Calculated properties

Within PET-OMat-S+D3(BJ) (machine-learned potential), rutile GeO2 (+1.5% biaxial strain in the (001) plane, other dimensions held) is found to have an E_strain of 5.471 meV per atom and a mean biaxial stress (tension positive) of 5.746 GPa. rock-salt PbSe [Fm-3m, no. 225] (at 4 GPa) was studied in B3PW91, where its calculated minimum vertical band gap equals 0.883 eV. As measured, PbSe (rocksalt, Fm-3m) at ambient pressure has a smallest direct gap of 0.29 eV (300 K, direct). MnIr3 [P63/mmc] was studied in DFT (r2SCAN), where its volumetric mass density equals 18.88 g cm⁻³, its formation energy ΔEcp relative to the most competing phases equals 53 meV per atom, its cohesive energy equals 6.35 eV/atom and its Fermi-level density of states equals 0.95 per eV per atom. Within DFT-PBE, RuO2 [P42/mnm, no. 136] (at 6 GPa) is found to have a V/N of 10.4 Å³ per atom. In the lab, RuO2 (P42/mnm) at ambient pressure shows a volume of 10.45 Å³/atom (diffraction). Within r²SCAN+rVV10, Ca(SCN)2 [C2/c, no. 15] is found to have a heat of formation of -0.54 eV/atom. Within DFT (r2SCAN), Zr2NbAl [P42/mmc, no. 131] is found to have a heat of formation of -0.19 eV/atom. Within DFT (r2SCAN), NbGa3 [I4/mmm] is found to have a density of states within about 0.2 eV of the Fermi energy of 0.138 states/eV per atom, a ħω_p (directional average) of 2.136 eV, a Drude plasma frequency for light polarized in the basal plane of 2.070 eV, a Drude ħω_p (c-axis component) of 2.263 eV, a product of resistivity and electron mean free path, averaged over directions of 52.22 10⁻¹⁶ Ω m² and a basal-plane resistivity scaling figure of merit (ρ0λ) of 59.00 10⁻¹⁶ Ω m². BeCdSSe [P3m1, no. 156] (-0.75% biaxial strain in the (0001) plane) was studied in DFT-PBEsol, where its ε⊥ (normal to the (0001) plane) equals 0.405 %. K2AgAu [Cmcm, no. 63] was studied in DFT (r2SCAN), where its calculated Eg equals 0.00 eV. Within DFT (r2SCAN), TaWB2 [Amm2, no. 38] is found to have a V/N of 10.8 Å³ per atom. Within DFT-PBE, CsTl2PbCl5 [Cc, no. 9] (no spin) is found to have a volumetric mass density of 4.52 g cm⁻³ and a cohesive energy of 2.94 eV/atom. Within DFT (r2SCAN), half-Heusler MnCoSb [F-43m, no. 216] is found to have a heat of formation of -0.14 eV/atom.